When double perovskite Sr<sub>2</sub>LuTaO<sub>6</sub> is calculated with r²SCAN shifted to the HSE06 gap, the threshold energy for direct absorption of 1 per micrometer is 5.60 eV, the theoretical absorption onset relative to the band gap is 0.11 eV, the threshold energy for direct absorption of 10 per micrometer is 5.79 eV, the direct contribution to the absorption coefficient at 589 nm is 0.00 per μm and the ideal solar cell efficiency η (thickness L = 0.5 μm, direct absorption) is 0.0 %.
When RbPaTe3 (space group P63/mmc) is calculated with r²SCAN+SOC, the valence-band spin-splitting energy is 0.00 meV, the valence-band linear Rashba/Dresselhaus spin-splitting coefficient is 0.00 eV Å, the conduction-band spin splitting Δ<sub>c</sub> is 0.00 meV and the spin-splitting parameter α of the conduction band is 0.00 eV Å.
When Ru2AuAl3 (space group Cmmm) is calculated with DFT-r2SCAN, the V<sub>zz</sub> at the Ru nucleus is 0.60 ×10²¹ V/m², the magnitude of C<sub>Q</sub>(Ru) is 6.69 MHz and the maximum ruthenium nuclear quadrupole resonance (NQR) frequency is 1.99 MHz.
When LuHBrI (space group P-3m1) is calculated with HSE06+D3(BJ), the ΔE<sub>f</sub> is -1.7 eV per atom.
When Ni2RhCu (space group I4/mmm) is calculated with r²SCAN+SOC, the spin magnetization is 0.57 T.
We ran r²SCAN+rVV10 on amorphous Bi68Ga22Pb10 oxide (remark: a learned potential made the glass) and found that its density d is 7.71 g cm⁻³.
When LaAuIn (space group Pnma) is calculated with DFT-r2SCAN, the intensity reflection coefficient at 450 nm is 43 %, the intensity reflection coefficient at 550 nm is 55 %, the intensity reflection coefficient at 633 nm is 56 % and the intensity reflection coefficient at 650 nm is 55 %.
We ran r²SCAN+rVV10 on FrMgAuS<sub>2</sub> (space group Cmme) and found that its ΔE<sub>f</sub> is -1.2 eV per atom.
When Pb incorporated on the Mg sublattice in magnesium carbodiimide (space group R-3m) (x_Pb = 25%) is calculated with MN15-L, the theoretical largest gap near E<sub>F</sub> is 2.409 eV and the theoretical energy of the lowest unoccupied state relative to the highest occupied state is 2.409 eV.
We ran r²SCAN+rVV10 on Ga<sub>2</sub>MoO<sub>6</sub> (space group Pbcn) and found that its ΔE<sub>f</sub> is -2.1 eV per atom.
We ran DFT-r2SCAN on Ca<sub>2</sub>PtAg (space group P2<sub>1</sub>/m) and found that its bandwidth of hyperbolic dispersion is 0.00 eV and its absorptive part ε<sub>2</sub> of the interband dielectric function averaged from 800 to 2500 nm is 19.
We ran EAM (force field) on NiCu<sub>3</sub>Al<sub>2</sub> (space group Cmmm) (remark: doubtful: it relaxed to a cell whose proportions differ from the given one's by over 8%) and found that its min. optical phonon freq. at Γ (imag. as negative) is 116.4 cm⁻¹.
When Zr2ZnAl3 (space group R-3m) is calculated with r²SCAN+rVV10, the width of the photon-energy range with indefinite permittivity is 0.00 eV, the C*<sub>ab</sub> is 2, the CIE 1976 lightness (L*) is 79, the redness (a*) is 1, the b* is 2 and the lowest of the three principal plasma energies is 2.72 eV.
When Pd<sub>6</sub>NiBi (space group P4/mmm) (+2% strain along [001], no Poisson relaxation) is calculated with PBEsol+DMFT, the maximum dynamically screened moment of a d shell in the paramagnetic state is 0.821 μ_B and the largest instantaneous d-shell moment m<sub>inst</sub> is 1.053 μ_B.
We ran vdW-DF-C09 on SnGeBi4Te8 (space group Cm) (+1.5% uniaxial strain along [010]) and found that its mean atomic volume is 33 Å3/atom.
Measurements on C10H10N4 (P-1) find a volume of 9.65 Å³/atom (298 K, diffraction). We ran r²SCAN+rVV10 on C<sub>10</sub>H<sub>10</sub>N<sub>4</sub> (space group P-1) and found that its mean atomic volume is 9 Å3/atom.
We ran r²SCAN+rVV10 on ordered CsGa<sub>0.5</sub>Al<sub>0.5</sub>Se<sub>2</sub> (space group C2) and found that its mean atomic volume is 33 Å3/atom.
We ran DFT-PBEsol on a neutral W antisite on the Ta site in TaW<sub>2</sub>Mo (space group Immm) (36-atom supercell, referenced to the pure elements) and found that its energy of formation is 0.3 eV.
We ran r²SCAN+rVV10 on lutetium metaphosphate (space group Cc) and found that its ΔE<sub>f</sub> is -2.7 eV per atom.
We ran r²SCAN+rVV10 with HSE06 band edges on Fm-3m Pt(100) on P-3m1 CaI2(0001), fit 2 (remark: this method failed a lab check: a barrier's change between two metals on one substrate) and found that its electron injection barrier is 2.42 eV and its hole injection barrier is 1.86 eV.
We ran r²SCAN+rVV10 shifted to the HSE06 gap on C<sub>18</sub>H<sub>16</sub>CdN<sub>14</sub>O<sub>2</sub> (space group P-1) and found that its static index of refraction (electronic only) is 1.85, its high-frequency dielectric constant is 3.42, its RI at 589 nm is 1.91, its optical birefringence (λ → ∞) is 0.514, its birefringence Δn at 589 nm is 0.597 and its ν<sub>d</sub> is 19.
We ran DFT-r2SCAN on HfRuCu<sub>4</sub> (space group F-43m) and found that its mean atomic volume is 13 Å3/atom.
We ran DFT-r2SCAN on Ag<sub>4</sub>ClF<sub>3</sub> (space group Pmmn) and found that its average atomic basin volume of silver from Bader analysis is 18.1 Å3, its average atomic basin volume of chlorine from Bader analysis is 19.8 Å3 and its average atomic basin volume of fluorine from Bader analysis is 12.5 Å3.
We ran r²SCAN+rVV10 on Sn<sub>3</sub>TeSe<sub>2</sub> (space group Immm) and found that its optical dielectric constant (real part, 633 nm) is 6.3 and its Im(ε) at 633 nm is 47.
We ran DFT-r2SCAN on CaAuAl (space group Pnma) and found that its ρλ product along the least favorable axis is 28.1 ×10⁻¹⁶ Ω m².
When SrN<sub>3</sub>Br (space group P2<sub>1</sub>/m) is calculated with DFT-PBEsol, the min. optical phonon freq. at Γ (imag. as negative) is 76.49 cm⁻¹, the average high-frequency dielectric constant is 3.546 and the directionally averaged long-wavelength refractive index is 1.883.
When Mg<sub>2</sub>Ti<sub>7</sub>O<sub>15</sub> (space group P2<sub>1</sub>/m) is calculated with r²SCAN+U, the ρ<sub>calc</sub> is 3.75 g cm⁻³.
We ran r²SCAN+SOC on holes in BaAgF<sub>5</sub> (space group P-1) (remark: The undoped crystal's own electrons and holes change the coefficient by 10 μV/K or more up to 10¹⁸ per cm³ at 900 K, and the second set's often at heavier doping and lower temperature too. Those values hang on the gap, and on giving electrons and holes the same relaxation time. r2SCAN usually makes a gap too narrow. HSE06 gives these bands a gap of 2.98 eV) and found that its Seebeck coefficient at 600 K and a carrier concentration of 1e+18 cm⁻³ is 780 uV/K, its Seebeck coefficient at 600 K and a carrier concentration of 1e+19 cm⁻³ is 582 uV/K, its Seebeck coefficient at 600 K and a carrier concentration of 1e+20 cm⁻³ is 383 uV/K and its Seebeck coefficient at 600 K and a carrier concentration of 1e+21 cm⁻³ is 180 uV/K.
When Ni2Co(PO4)2 (space group P21) is calculated with r²SCAN+U, the net magnetic moment μ is 0.0 μB/atom.
We ran DFT-r2SCAN on CaPd<sub>2</sub>Zn<sub>3</sub> (space group P6/mmm) and found that its ρλ product along the least favorable axis is 13.8 ×10⁻¹⁶ Ω m².
When Y<sub>2</sub>Fe<sub>2</sub>Si<sub>2</sub>B (space group C2/m) is calculated with DFT-r2SCAN, the free-carrier plasma frequency is 2.25 eV, the Fermi velocity v<sub>F</sub> (rms) is 3.01 ×10⁵ m/s, the product of electrical resistivity ρ and carrier mean free path λ is 33.8 ×10⁻¹⁶ Ω m², the minimum plasma frequency is 1.29 eV, the Drude plasma energy (maximum over directions) is 2.92 eV and the resistivity–mean free path product along the best axis is 20.2 ×10⁻¹⁶ Ω m².
We ran DFT-r2SCAN on YZrRuIr (space group P4mm) and found that its V<sub>zz</sub> at the Ru nucleus is 2.76 ×10²¹ V/m², its η of the EFG at Ru is 0.00, its magnitude of C<sub>Q</sub>(Ru) is 30.7 MHz and its maximum ruthenium nuclear quadrupole resonance (NQR) frequency is 9.20 MHz.